Simulation summary

## rock salt aluminium nitride
r²SCAN+rVV10 results
incompressibility: 279 GPa
experimental value: bulk modulus 295 GPa (powder, diamond anvil cell equation of state)